Calculated properties

Task: estimate the HSE06 result for Co3MoSi5 (P3m1).
Answer: density of states within about 0.2 eV of the Fermi level 0.140 states/eV per atom

Experimentally, La2CuO4 (Cmce) has a highest zone-centre phonon of 684 cm⁻¹ (10 K, infrared reflectance with Kramers-Kronig analysis).
Q: What does CHGNet 0.3.0 (machine-learned potential) give for T′-La2CuO4 (I4/mmm) (remark: without LO-TO splitting)?
A: The highest zone-center phonon frequency is 449 cm-1.

Q: What does r2SCAN+U give for Ca2NiO6Ta (P21/m)?
A: The volume is 11 Å³/atom.

Q: What does r²SCAN give for AlPd2Pr (Pnma)?
A: The elastic constant (C11) is 122 GPa, the elastic constant (C12) is 97.8 GPa, the elastic constant (C13) is 80.5 GPa, the elastic constant (C22) is 173 GPa, the elastic constant (C23) is 78.2 GPa and the elastic constant (C33) is 122 GPa.

Task: estimate the PBEsol result for Ag2GeS3 (Cc) (+1% biaxial strain in the (010) plane).
Answer: energy relative to the unstrained cell 1.123 meV/atom and mean in-plane stress, positive in tension 0.837 GPa

Task: estimate the r²SCAN result for CsCl-type RhIn (Pm-3m) (+0.8% biaxial strain in the (110) plane).
Answer: density of states within about 0.2 eV of the Fermi level 0.575 states/eV per atom, mean Fermi velocity 4.192 10⁵ m/s, energy relative to the unstrained cell 1.541 meV/atom and mean in-plane stress, positive in tension 1.819 GPa

Q: What does r2SCAN with spin–orbit coupling give for holes in AsS2Sb2 (C2/m) (remark: The undoped crystal's own electrons and holes change the coefficient by 10 μV/K or more up to 10¹⁸ per cm³ at 600 K and up to 10¹⁹ at 900 K, and the second set's often at heavier doping and lower temperature too. Those values, of which some even have their sign reversed, hang on the gap, and on giving electrons and holes the same relaxation time. r2SCAN usually makes a gap too narrow. HSE06 gives these bands a gap of 0.59 eV)?
A: The Seebeck coefficient at 300 K (doping 1e+18 per cm³) is 374 μV/K, the Seebeck coefficient at 300 K (doping 1e+19 per cm³) is 185 μV/K and the Seebeck coefficient at 300 K (doping 1e+20 per cm³) is 57 μV/K.

Q: What does r2SCAN with HSE06 band edges give for a Vac_O center in Ba2CaO6W (I4/m) (site 4e at 0 0 0.27) (remark: further charges may be stable)?
A: The transition level above valence band (+2/+1) is 3.47 eV and the transition level below conduction band (+2/+1) is 0.85 eV.